Computed values

Task: estimate the r2SCAN meta-GGA result for Ba3GaSn3 (C2/m).
Answer: cell volume per atom 35.7 Å³/atom

Q: What does r2SCAN meta-GGA give for CrMn2AlB4 (Pmmm, No. 47)?
A: The ρ is 5.36 g cm⁻³.

Task: estimate the r2SCAN+rVV10 result for the 119Sn Mössbauer resonance in PbSnVCl6 (P-31c, No. 163).
Answer: Sn isomer shift relative to CaSnO3 or SnO2 4.36 mm/s, quadrupolar splitting for Sn -0.09 mm/s, tin electric field gradient (V_zz) 1.03 ×10²¹ V/m² and asymmetry parameter of the electric field gradient at Sn 0.00

Q: What does r2SCAN+U give for a neutral O vacancy in Ca5MnO6 (C2/m)?
A: The change in net spin moment caused by a single vacancy is 0.00 μB.

Q: What does r2SCAN meta-GGA give for Li2HgSnSe4 (I-42m, No. 121)?
A: The B_0 is 34 GPa.

Task: estimate the r2SCAN meta-GGA result for TaNb2C (P63/mmc, No. 194).
Answer: ρ 10.29 g cm⁻³, average distance from each atom to its closest neighbor 2.397 Å, unit-cell parameter a 3.071 Å, lattice parameter c 14.97 Å and ⟨d_NN⟩ (Nb site, 3-fold coordination) 2.184 Å

Task: estimate the r2SCAN+U shifted to the HSE06 gap result for Sr2NiWO6 (C2/m).
Answer: photon energy at which the direct absorption coefficient reaches 1 μm⁻¹ 4.58 eV, calculated energy difference ΔE (absorption onset minus band gap) 0.16 eV, photon energy at which the direct absorption coefficient reaches 10 μm⁻¹ 4.70 eV, direct optical absorption coefficient α at λ = 589 nm 0.00 per μm and ideal solar cell efficiency η (thickness L = 0.5 μm, direct absorption) 0.0 %

Task: estimate the r2SCAN+rVV10 result for 1T-MnSe2.
Answer: Mn 3d contribution to N(E_F) in states per eV per Mn atom 0.19 and Se 4p contribution to N(E_F) in states per eV per Se atom 0.30

Q: What does r2SCAN+U give for ZnNiF5 (P21/c, No. 14)?
A: The elastic stiffness constant C46 is 13.9 GPa.

Task: estimate the r2SCAN meta-GGA result for double perovskite LiLa2NbO6.
Answer: energy above the convex hull 5 meV atom⁻¹, cohesive energy (E_coh) 6.61 eV per atom and ρ 6.10 g cm⁻³

Task: estimate the HSE06+SOC result for BaYCuTe2S (Cmcm, No. 63).
Answer: Seebeck coefficient at zero doping and 600 K with 1/τ(E) ∝ DOS(E) -431 μV K⁻¹ and Seebeck coefficient at zero doping and 900 K with 1/τ(E) ∝ DOS(E) -382 μV K⁻¹

Q: What does HSE06 hybrid DFT give for a (172) slab of Sn2IF3 (Cmcm, No. 63) (top layer Sn2IF3, then Sn2IF3, from the bulk band edges)?
A: The CBM depth below vacuum is 2.72 eV.

Task: estimate the PET-OMat-S (machine-learned potential) result for Ba2SrRuO6 (I4/m) (-1.5% biaxial strain in the (001) plane, other dimensions held) (remark: not the ground state; without LO-TO splitting).
Answer: highest Γ-point phonon frequency 712 1/cm

Task: estimate the DFT (PBEsol) result for Ga2Al2N3P (Cm, No. 8).
Answer: transverse sound velocity v_t of the polycrystalline aggregate 4.211 km/s and elastic Debye temperature θ_D 593.3 K

Task: estimate the MACE-MPA-0 (machine-learned potential) result for WP2 (Cmc21) (+2.25% shear strain between [001] and [100]).
Answer: energy difference ΔE with respect to the unstrained lattice 3.413 meV atom⁻¹ and shear stress σ_s 3.312 GPa

Task: estimate the r2SCAN meta-GGA result for BaHf15O31 (P1, No. 1).
Answer: ⟨V_Bader⟩(Ba) 21.9 Å3, ⟨V_Bader⟩(Hf) 10.0 Å3 and ⟨V_Bader⟩(O) 12.7 Å3

Q: What does SG4 give for Sc2Nb2Fe2SiGe3 (Cm, No. 8)?
A: The density of states within about 0.2 eV of the Fermi energy is 0.710 states/eV per atom.

Q: What does r2SCAN+rVV10 give for In4BiTe2 (I41/amd, No. 141)?
A: The unscreened Drude plasma energy is 3.48 eV, the lowest plasmon energy ħω_pl is 13.11 eV, the solar absorptance of an opaque sample is 41 %, the daylight transmission at 10 nm thickness is 21 %, the width of the hyperbolic frequency range is 0.00 eV and the average interband dielectric loss factor ε″ over the 800–2500 nm band is 32.

Task: estimate the r2SCAN meta-GGA result for Li2TlLaO4 (I-42m, No. 121).
Answer: O quadrupolar coupling constant C_Q (absolute value) 5.03 MHz and highest ν_NQR(O) 1.51 MHz

Task: estimate the HSE06 hybrid DFT result for conduction electrons in half-Heusler ErAuSn (F-43m, No. 216).
Answer: maximum power factor divided by relaxation time at 300 K 15 ×10¹⁰ W/(m K² s), maximum power factor divided by relaxation time at 600 K 37 ×10¹⁰ W/(m K² s) and maximum power factor divided by relaxation time at 900 K 60 ×10¹⁰ W/(m K² s)

Task: estimate the r2SCAN meta-GGA result for Ru5Ir (P-62m).
Answer: unscreened plasma frequency 7.56 eV, root-mean-square Fermi velocity 6.20 ×10⁵ m/s, ρ_0λ product 5.61 ×10⁻¹⁶ Ω m², ω_p,min 7.15 eV, max. plasma freq. 8.31 eV and product of bulk resistivity and mean free path (ρ_0λ) along the optimal axis 4.60 ×10⁻¹⁶ Ω m²

Q: What does r2SCAN meta-GGA give for Zn2SnSiAs4 (I-42m, No. 121)?
A: The silicon electric field gradient (V_zz) is -0.39 ×10²¹ V/m², the asymmetry parameter of the electric field gradient at Si is 0.00, the arsenic electric field gradient (V_zz) is -17.6 ×10²¹ V/m², the asymmetry parameter of the electric field gradient at As is 0.72, the As quadrupolar coupling constant C_Q (absolute value) is 132 MHz and the highest ν_NQR(As) is 71.7 MHz.

Task: estimate the r2SCAN meta-GGA result for digenite (Cu9S5).
Answer: cell volume per atom 14.7 Å³/atom
Experimentally, it has a volume of 15.33 Å³/atom (diffraction).

Task: estimate the r2SCAN meta-GGA result for NiAlS2 (I212121, No. 24) (300 K).
Answer: cubic anharmonic force as a percentage of the harmonic force at classical thermal displacements 20, percentage contribution of four-phonon processes to the scattering of heat-carrying phonons 10 and Wigner coherence term as a percentage of total κ_L 3

Task: estimate the PET-OMAD-S+D3(BJ) (machine-learned potential) result for BeTe (F-43m, No. 216).
Answer: cell volume per atom 21.3 Å³/atom

Q: What does r2SCAN meta-GGA give for La3Ni2Ag4 (C2/m, No. 12)?
A: The N(E_F) is 0.64 per eV per atom.

Q: What does BEEF-vdW give for HfRu2Ga (Immm, No. 71)?
A: The density of states within about 0.4 eV of the Fermi energy is 0.894 states/eV per atom.

Task: estimate the r2SCAN meta-GGA result for Pb5Tc2O12 (Cmcm, No. 63).
Answer: ρ 6.10 g cm⁻³, energy above the lowest-energy combination of other phases -3 meV atom⁻¹ and cohesive energy (E_coh) 4.61 eV per atom

Task: estimate the r2SCAN meta-GGA result for CaTaB4 (P6/mmm, No. 191).
Answer: formation enthalpy -0.59 eV per atom

Q: What does r2SCAN+SOC give for Cs3KZn2Sn2 (Pm, No. 6)?
A: The valence-band spin-splitting energy is 12 meV, the valence-band spin-splitting coefficient α is 0.10 eV Å and the spin splitting of the conduction band is 0.00 meV.

Q: What does r2SCAN meta-GGA give for Li2C2 (Immm, No. 71)?
A: The B_0 is 44 GPa.
Experimentally, it has a bulk modulus of 39 GPa (powder, synchrotron XRD in a diamond anvil cell).

Q: What does HSE06 hybrid DFT give for a N–W defect pair (N_O–W_In) in InGaZnO4 (P2/m, No. 10) (modeled as an ordered alloy) (remark: N_O–W_In(+7) has rearranged away from the named sites; N_O–W_In(+7) may not be converged; shallow levels aren't counted)?
A: The highest charge state in which the defect is stable is 7 e.